First-principles data

Formula  Space group  System  Theory  Remark  Result  experiment
rhombohedral Rh₂Ir  #166  -  DFT (PBEsol)  -  shear modulus μ 159 GPa; Young's modulus 410 GPa  -
tetragonal AgAu₆Bi  #123  -  DFT (r2SCAN)  -  V/N 19.0 Å3/atom  -
Mg2SrS3  P-3m1  -  DFT (r2SCAN)  -  Debye temperature from elastic constants 443.2 K  -
cubic RhAg₇  #225  neutral antisite silver on the rhodium sublattice, 32-atom simulation cell, Ag-rich chemical potentials  hybrid DFT (HSE06)  doubtful: it includes the strain energy of another functional's geometry  E_f -0.01 eV  -
LaYPt2Si2  P-3m1  -  DFT (r2SCAN)  -  elastic modulus c11 206 GPa; elastic modulus c12 121 GPa; elastic modulus c13 84.1 GPa; elastic modulus c33 122 GPa; elastic modulus c44 43.0 GPa; elastic modulus c14 4.0 GPa  -
tetragonal Li₂ZnAt₄  #121  -  r²SCAN+rVV10  -  hull distance 14 meV/atom; ρ 5.86 g/cc; DFT+SOC formation energy -0.721 eV/atom  -
HfZrO₄  #4  arsenic atom occupying an oxygen lattice site, 2a site at (0.43, 0.14, 0.37)  hybrid DFT (HSE06)  further charges may be stable  0–0 transition energy for hole capture starting from charge state -1 3.32 eV; structural relaxation energy after a defect of charge -1 captures a hole 0.83 eV; mean phonon energy of the q → q + 1 hole-capture transition with q = -1 59 meV; lower bound on the electron–phonon coupling strength (Huang–Rhys S) for hole capture at defect charge -1 14.1; classical barrier for nonradiative hole capture in charge state -1 1.86 eV; PL band maximum ħω_max for radiative capture of a VBM hole in charge state -1 2.49 eV  -
AlP(110) grown on GaP(110)  -  -  r²SCAN+rVV10 with dielectric-dependent hybrid r²SCAN band edges  -  band offset VBM(AlP) − VBM(GaP) -0.70 eV  the interface of AlP with GaP (zincblende): valence band offset = 0.55 eV (GaP's edge is the higher)
perovskite KZnF₃  #221  -  DFT-LDA  -  V/N 12.5 Å3/atom  volume = 13.29 Å³/atom (diffraction)
monoclinic Pt₃Ni₅Ge₅Si₃  #8  neutral antisite nickel on the germanium sublattice (site 2 of 4), supercell size: 32 atoms, reference: pure elements  DFT (r2SCAN)  -  E_f 1.30 eV  -
Rh2O3(II)-type In₂O₃  -  under uniaxial strain of -1.5% in the [010] direction  hybrid DFT (HSE06)  -  calculated band gap Eg 2.52 eV  unstrained In2O3 (Ia-3): band gap = 2.95 eV (ceramic, diffuse reflectance)
orthorhombic SrCaMg₄In₂Sn₂  #38  -  DFT (PBEsol)  -  wavenumber of the lowest-lying optical phonon at the Brillouin zone centre (negative if imaginary) 50.78 cm^-1  -
paracelsian (BaAl₂Si₂O₈)  -  -  DFT (r2SCAN)  -  nearest-neighbour Si–O distance 1.61 Å; nearest-neighbour Al–O distance 1.72 Å; nearest-neighbour Ba–O distance 2.74 Å  -
tetragonal Lu₂Ge₂O₇  -  lutetium diffusion via vacancies, ion charge: 3, path: the easiest  HSE06 on a learned potential's paths  -  migration barrier 2.57 eV  -
YAgGa  P-6m2  -  DFT (r2SCAN)  -  V/N 21.0 Å3/atom  -
NiSi₂(110) covered by ZrW₂(110)  -  -  r²SCAN+rVV10  -  interface separation energy 4.34 J m-2; shortest interatomic distance across the interface 2.45 Å; work function difference (ZrW₂ minus NiSi₂) -0.55 eV  -
AlB2-type PuB₂  -  ε = +3% along [0001], all other strain components zero  hybrid DFT (HSE06)  not the ground state  DOS within ~0.2 eV of EF 0.496 states/eV per atom; spin polarisation in the vicinity of the Fermi level 14.77 %; largest atomic spin magnetic moment 4.422 μB  -
hexagonal La₃GaCrS₇  #173  -  DFT (r2SCAN)  -  average electron effective mass 5.50 m_e  -
monoclinic MnAuTe₄  #12  -  r²SCAN+rVV10  -  Mn atomic magnetic moment μ(Mn) 3.90 μB  -
monoclinic Cu₂CdGeSeS₃  #8  at a temperature of 300 K  DFT (r2SCAN)  -  lattice heat conductivity 4.2 W m⁻¹ K⁻¹; κL (isotopically pure) 4.2 W m⁻¹ K⁻¹; phonon thermal conductivity for a grain size of 100 nm 1.9 W m⁻¹ K⁻¹; lattice thermal diffusivity 2.3 mm²/s; ρc_v 1.86 MJ/(m³ K); anharmonic phonon line width in % of frequency (heat-capacity-weighted average) 2.8  -
orthorhombic Ca₃C₃Se  #65  -  DFT (r2SCAN)  -  hole effective mass along a 0.59 m_e; hole mass along the b-axis 0.98 m_e; hole effective mass along the c axis 3.6 m_e  -
rhombohedral Rb₂BeGeCl₆  #160  -  r²SCAN+rVV10  -  average electron effective mass 0.57 m_e  -
NaInS2  R-3m  holes  r²SCAN with spin–orbit coupling  -  peak thermoelectric power factor per relaxation time at 300 K 43 ×10¹⁰ W/(m K² s); peak thermoelectric power factor per relaxation time at 600 K 83 ×10¹⁰ W/(m K² s); peak thermoelectric power factor per relaxation time at 900 K 110 ×10¹⁰ W/(m K² s)  -
Rb₂S₃(100) covered by Hf₂Ge(101)  -  -  r²SCAN+rVV10  this method failed a lab check: work of separation  interface separation energy 2.73 J m-2  -
hexagonal MoCo₇  #187  -  hybrid DFT (HSE06)  doubtful: the run may have ended in a false, metastable or unconverged electronic or spin state  net magnetic moment μ 1.74 μB per atom  -
C2H14CuF8N2O4V2  P-1  -  r²SCAN+U+rVV10  -  nearest-neighbour H–O distance 0.98 Å; nearest-neighbour N–H distance 1.02 Å; nearest-neighbour H–C distance 1.09 Å; nearest-neighbour V–O distance 1.61 Å; nearest-neighbour H–F distance 1.70 Å; nearest-neighbour V–F distance 1.91 Å  -
orthorhombic SrAg₂Te₂  #62  -  r²SCAN+rVV10 shifted to the HSE06 gap  -  calculated optical absorption onset relative to Eg 0.05 eV; optical absorption edge at 10 μm⁻¹ (direct transitions only) 2.04 eV; direct optical absorption coefficient α at λ = 589 nm 13 per μm; ideal solar conversion efficiency of a 0.5 micron thick PV cell without phonon-assisted absorption 30.8 %  -
F-43m NiMnSb(111) on R-3m TlBiS2(0001)  -  -  r²SCAN+rVV10  -  shortest interatomic distance across the interface 2.19 Å  -
tetragonal Mo₂N  -  -  MS2  -  G_iso 93.8 GPa; tensile modulus (isotropic) 257 GPa; orientation-averaged Poisson's ratio 0.368; elastic stiffness coefficient c11 599 GPa; elastic stiffness coefficient c12 153 GPa; elastic stiffness coefficient c13 250 GPa  Mo2N (fcc, Fm-3m): Young's modulus = 401 GPa (film, nanoindentation)
hexagonal Zr₂Te  #194  cell parameters taken from Ti₂Te  hybrid DFT (HSE06)  -  calculated band gap Eg 0.00 eV  -
monoclinic Sc₄Pd₅Au  #12  -  DFT (r2SCAN)  -  DOS(EF) 0.61 per eV per atom  -
NiAs-type MgTe  -  -  r²SCAN+rVV10  -  average electron effective mass 0.30 m_e  -